- monoclinic NiTi [P2₁/m, monoclinic]: PBEsol+DMFT electronic specific-heat coefficient γ 3.680 mJ/(mol K²)
- Ba2CoAuN [P4/mmm], -1% biaxial strain in the (001) plane: PBEsol+DMFT electronic specific-heat coefficient γ 25.155 mJ/(mol K²)
- orthorhombic Rb₂PdPtO₄ [Amm2, orthorhombic], -1.2% isotropic strain within the (100) plane: PBEsol+DMFT electronic specific-heat coefficient γ 29.984 mJ/(mol K²)
- monoclinic TiSiTa₂C₄ [P2/m, monoclinic]: PBEsol+DMFT electronic specific-heat coefficient γ 6.360 mJ/(mol K²)
- cubic V₃GaC [Pm3̄m, cubic], fixed Ti₃GaC cell: PBEsol+DMFT electronic specific-heat coefficient γ 56.15 mJ/(mol K²)
- Rh2Al3 [P-3m1]: PBEsol+DMFT electronic specific-heat coefficient γ 7.130 mJ/(mol K²)
- La2RuRh3Si2P2 [C2]: PBEsol+DMFT electronic specific-heat coefficient γ 13.56 mJ/(mol K²)
- monoclinic Nb₂NiAs [P2₁/m, monoclinic]: PBEsol+DMFT electronic specific-heat coefficient γ 6.720 mJ/(mol K²)
- cubic NbC (niobium carbide) [F4̄3m, cubic]: PBEsol+DMFT electronic specific-heat coefficient γ 2.304 mJ/(mol K²); vs measured: NbC (Fm-3m): Sommerfeld coefficient = 2.84 mJ/(mol K²) (nearly stoichiometric composition)
- orthorhombic Sc₂NiAs [Amm2, orthorhombic]: PBEsol+DMFT electronic specific-heat coefficient γ 5.360 mJ/(mol K²)
- B20 CoSi [P213]: PBEsol+DMFT electronic specific-heat coefficient γ 0.998 mJ/(mol K²); vs measured: Sommerfeld coefficient = 1 mJ/(mol K²) (at a low temperature, from the heat capacity, on a single crystal)
- orthorhombic Co₃Ni (100) surface [Pmmn, orthorhombic], slab thickness = 6.0 Å: PBEsol+DMFT electronic specific-heat coefficient γ 74.52 mJ/(mol K²)
- orthorhombic Zr₃Co₃Zn₂Hg [Amm2, orthorhombic], Amm2 site ordering, fraction of unlike pairs = 50%: PBEsol+DMFT electronic specific-heat coefficient γ 25.263 mJ/(mol K²)
- orthorhombic Ti₆W₅Al [Immm, orthorhombic], -3% axial strain in the [100] direction: PBEsol+DMFT electronic specific-heat coefficient γ 39.59 mJ/(mol K²)
- ZrPdIn2 [Cmcm], (001) surface, 3.5 Å film: PBEsol+DMFT electronic specific-heat coefficient γ 17.292 mJ/(mol K²)
- tetragonal YZr₂Rh [P4mm, tetragonal]: PBEsol+DMFT electronic specific-heat coefficient γ 12.412 mJ/(mol K²)
- tetragonal YCo₂Ge₂ [P4/nmm, tetragonal]: PBEsol+DMFT electronic specific-heat coefficient γ 12.330 mJ/(mol K²)
- triclinic HfTiZr₂O₂ [P1, triclinic]: PBEsol+DMFT electronic specific-heat coefficient γ 4.854 mJ/(mol K²)
- tetragonal Sc₂NbAs₃ [I4/mmm, tetragonal]: PBEsol+DMFT electronic specific-heat coefficient γ 10.128 mJ/(mol K²)
- tetragonal HfTiTaN₃ [I4mm, tetragonal]: PBEsol+DMFT electronic specific-heat coefficient γ 4.950 mJ/(mol K²)
- TiRhCuSn [F-43m]: PBEsol+DMFT electronic specific-heat coefficient γ 2.992 mJ/(mol K²)
- Co3Ge [I4/mmm]: PBEsol+DMFT electronic specific-heat coefficient γ 44.88 mJ/(mol K²)
- rhombohedral Rh₂PtCoAl₄ [R3̄m, rhombohedral]: PBEsol+DMFT electronic specific-heat coefficient γ 31.384 mJ/(mol K²)
- monoclinic ordered Ta₀.₂₅Nb₀.₇₅B [Cm, monoclinic]: PBEsol+DMFT electronic specific-heat coefficient γ 1.294 mJ/(mol K²)